Q: What does HSE give for Mg2ZnN2 [C2/m]?
A: The high-frequency dielectric constant is 4.92, the n is 2.22, the optical anisotropy Δn is 0.320, the reflectance R (hν < E_g) is 0.143 and the electronic polarizability α_e is 8.97 Å³ per formula unit.

Task: estimate the HSE result for C6H8CoO4 [C2/c].
Answer: high-frequency dielectric constant 2.59, n 1.61, optical anisotropy Δn 0.075, reflectance R (hν < E_g) 0.054 and electronic polarizability α_e 13.9 Å³ per formula unit

Task: estimate the r2SCAN+rVV10 and HSE06 result for TiMoTe₃F [P3m1, No. 156].
Answer: high-frequency dielectric constant 16.7, ε_ion 2.78, n 4.09, optical anisotropy Δn 2.248, reflectance R (hν < E_g) 0.369 and electronic polarizability α_e 27.0 Å³ per formula unit

Task: estimate the r²SCAN result for Ba₃(CO₃)Cl₄ [Pnma, No. 62].
Answer: high-frequency dielectric constant 2.98, ε_ion 6.48, n 1.73, optical anisotropy Δn 0.045, reflectance R (hν < E_g) 0.071 and electronic polarizability α_e 23.8 Å³ per formula unit

Q: What does r2SCANh give for barium bismuth oxide (BaBi₂O₆) [P-31m, No. 162]?
A: The high-frequency dielectric constant is 3.75, the minimum optical phonon frequency at q = 0 is 87 1/cm and the top of the phonon spectrum at Γ with the LO–TO correction applied is 594 1/cm.

Task: estimate the HSE result for CsHoZnSe3 [Cmcm].
Answer: high-frequency dielectric constant 4.93, n 2.22, optical anisotropy Δn 0.284, reflectance R (hν < E_g) 0.144 and electronic polarizability α_e 23.8 Å³ per formula unit

In the lab, ThGeO4 (I41/amd) shows a refractive index of 1.954 (at 589 nm, along c, polarizing microscope).
Q: What does HSE give for ThGeO₄ [I4₁/amd, No. 141]?
A: The high-frequency dielectric constant is 3.55, the n is 1.88, the optical anisotropy Δn is 0.076, the reflectance R (hν < E_g) is 0.094 and the electronic polarizability α_e is 9.46 Å³ per formula unit.

Task: estimate the HSE result for cadmium zinc sulfide (CdZnS₂) [Pmn2₁, No. 31].
Answer: high-frequency dielectric constant 5.14, n 2.27, optical anisotropy Δn 0.029, reflectance R (hν < E_g) 0.151 and electronic polarizability α_e 12.3 Å³ per formula unit

Q: What does r2SCAN and r2SCAN+rVV10 give for BiSb₃Te₆ [Cm, No. 8]?
A: The high-frequency dielectric constant is 33.2, the ε_ion is 88.8, the n is 5.77, the optical anisotropy Δn is 1.407, the reflectance R (hν < E_g) is 0.496 and the electronic polarizability α_e is 73.0 Å³ per formula unit.

Q: What does HSE give for FeTe6O13 [P-1]?
A: The high-frequency dielectric constant is 4.65, the n is 2.16, the optical anisotropy Δn is 0.124, the reflectance R (hν < E_g) is 0.134 and the electronic polarizability α_e is 38.1 Å³ per formula unit.

Task: estimate the HSE result for cesium gallium hydride (CsGaH₄) [Pnma, No. 62].
Answer: high-frequency dielectric constant 2.57, n 1.60, optical anisotropy Δn 0.016, reflectance R (hν < E_g) 0.054 and electronic polarizability α_e 9.49 Å³ per formula unit

Experiment gives BaO2 (I4/mmm) a refractive index of 1.775 (at 589 nm, middle principal value).
Q: What does HSE give for barium oxide (BaO₂) [P2₁/c, No. 14]?
A: The high-frequency dielectric constant is 3.16, the n is 1.78, the optical anisotropy Δn is 0.100, the reflectance R (hν < E_g) is 0.078 and the electronic polarizability α_e is 5.29 Å³ per formula unit.

Q: What does r2SCANh give for lithium niobium tungsten oxide (Li₅Nb₅WO₁₈) [P3, No. 143]?
A: The high-frequency dielectric constant is 4.84, the minimum optical phonon frequency at q = 0 is 75 1/cm and the top of the phonon spectrum at Γ with the LO–TO correction applied is 980 1/cm.

Q: What does r²SCAN give for KNaReH9 [Pnma]?
A: The high-frequency dielectric constant is 2.87, the ε_ion is 4.02, the n is 1.70, the optical anisotropy Δn is 0.009, the reflectance R (hν < E_g) is 0.067 and the electronic polarizability α_e is 11.4 Å³ per formula unit.

Task: estimate the r2SCAN and r2SCAN+rVV10 result for indium iodide (InI₂) [Pnna, No. 52].
Answer: high-frequency dielectric constant 4.98, ε_ion 9.17, n 2.23, optical anisotropy Δn 0.093, reflectance R (hν < E_g) 0.145 and electronic polarizability α_e 17.2 Å³ per formula unit

Measurements on Rb2Co(SO4)2·6H2O (P21/c) find a refractive index of 1.486 (monoclinic, least principal value) and a size of the birefringence of 0.0155 (monoclinic Tutton's salt, single crystal, at 589 nm).
Q: What does r2SCAN+U and HSE06 give for Rb₂Co(SO₄)₂·6H₂O [P2₁/c, No. 14]?
A: The high-frequency dielectric constant is 2.20, the ε_ion is 2.83, the n is 1.48, the optical anisotropy Δn is 0.018, the reflectance R (hν < E_g) is 0.038 and the electronic polarizability α_e is 23.3 Å³ per formula unit.

Task: estimate the r²SCAN result for barium copper indium sulfide (BaCu₃InS₄) [Ama2, No. 40].
Answer: high-frequency dielectric constant 7.15, ε_ion 6.05, n 2.67, optical anisotropy Δn 0.024, reflectance R (hν < E_g) 0.208 and electronic polarizability α_e 30.5 Å³ per formula unit

Task: estimate the r²SCAN result for sodium yttrium oxide (NaYO₂) [C2/c, No. 15].
Answer: high-frequency dielectric constant 3.42, ε_ion 11.6, n 1.85, optical anisotropy Δn 0.093, reflectance R (hν < E_g) 0.089 and electronic polarizability α_e 5.80 Å³ per formula unit

Q: What does PBEsol+U give for titanium tantalum oxide (TiTaO₄) [I4₁md, No. 109]?
A: The high-frequency dielectric constant is 5.49, the ε_ion is 33.9, the n is 2.34, the optical anisotropy Δn is 0.065, the reflectance R (hν < E_g) is 0.161 and the electronic polarizability α_e is 9.83 Å³ per formula unit.

Task: estimate the r²SCAN result for SrZnSnF6 [P312] (remark: has imaginary modes).
Answer: high-frequency dielectric constant 2.68, n 1.64, optical anisotropy Δn 0.013, reflectance R (hν < E_g) 0.058, electronic polarizability α_e 12.5 Å³ per formula unit and highest polar longitudinal optical phonon frequency 417 1/cm

Q: What does HSE give for Tl-1212 TlBa₂YCu₂O₇?
A: The high-frequency dielectric constant is 4.95, the n is 2.23, the optical anisotropy Δn is 0.098, the reflectance R (hν < E_g) is 0.144 and the electronic polarizability α_e is 25.2 Å³ per formula unit.

Task: estimate the HSE result for Lu₂GeO₅ [P2₁/c, No. 14].
Answer: high-frequency dielectric constant 3.49, n 1.87, optical anisotropy Δn 0.054, reflectance R (hν < E_g) 0.092 and electronic polarizability α_e 11.1 Å³ per formula unit

Q: What does HSE give for Sn₂B₃N₃F₄ [P1, No. 1]?
A: The high-frequency dielectric constant is 2.91, the minimum optical phonon frequency at q = 0 is 4 1/cm and the top of the phonon spectrum at Γ with the LO–TO correction applied is 1491 1/cm.

Q: What does HSE give for Ag2GeO2F2 [C2/m]?
A: The high-frequency dielectric constant is 3.81, the n is 1.95, the optical anisotropy Δn is 0.092, the reflectance R (hν < E_g) is 0.104 and the electronic polarizability α_e is 9.82 Å³ per formula unit.

Q: What does r²SCAN give for lithium copper oxide (LiCuO) [I4/mmm, No. 139]?
A: The high-frequency dielectric constant is 5.45, the ε_ion is 2.44, the n is 2.34, the optical anisotropy Δn is 0.143, the reflectance R (hν < E_g) is 0.160 and the electronic polarizability α_e is 4.80 Å³ per formula unit.

Q: What does HSE give for BaVAsO₆ [P312, No. 149]?
A: The high-frequency dielectric constant is 4.06, the n is 2.02, the optical anisotropy Δn is 0.311, the reflectance R (hν < E_g) is 0.113 and the electronic polarizability α_e is 14.9 Å³ per formula unit.

Task: estimate the r2SCAN+U and HSE06 result for LaMn3Cr4O12 [Im-3].
Answer: high-frequency dielectric constant 5.49, ε_ion 9.23, n 2.34, optical anisotropy Δn 0.000, reflectance R (hν < E_g) 0.161 and electronic polarizability α_e 29.1 Å³ per formula unit

Q: What does r2SCAN+rVV10 and HSE06 give for K₄Re₂OCl₁₀ [I4/mmm, No. 139]?
A: The high-frequency dielectric constant is 3.18, the ε_ion is 3.56, the n is 1.78, the optical anisotropy Δn is 0.182, the reflectance R (hν < E_g) is 0.079 and the electronic polarizability α_e is 42.8 Å³ per formula unit.

Experimentally, Bi2O2Se (I4/mmm) has an electronic permittivity of 13.3 (single crystal, in the basal plane, infrared reflectivity fit).
Task: estimate the HSE result for Bi₂O₂Se [C2/c, No. 15].
Answer: high-frequency dielectric constant 9.58, n 3.10, optical anisotropy Δn 0.482, reflectance R (hν < E_g) 0.262 and electronic polarizability α_e 17.4 Å³ per formula unit

Task: estimate the HSE result for SrAl₂As₂O₇ [R32, No. 155].
Answer: high-frequency dielectric constant 2.85, n 1.69, optical anisotropy Δn 0.094, reflectance R (hν < E_g) 0.066 and electronic polarizability α_e 16.8 Å³ per formula unit

Q: What does r²SCAN give for SrCaHfTiO6 [F-43m] (remark: has imaginary modes)?
A: The high-frequency dielectric constant is 4.73, the n is 2.17, the optical anisotropy Δn is 0.000, the reflectance R (hν < E_g) is 0.137, the electronic polarizability α_e is 16.8 Å³ per formula unit and the highest polar longitudinal optical phonon frequency is 798 1/cm.

Q: What does HSE give for cesium potassium aluminum antimonide (Cs₆K₃AlSb₄) [P6₃/mmc, No. 194]?
A: The high-frequency dielectric constant is 5.90, the n is 2.43, the optical anisotropy Δn is 0.258, the reflectance R (hν < E_g) is 0.174 and the electronic polarizability α_e is 88.1 Å³ per formula unit.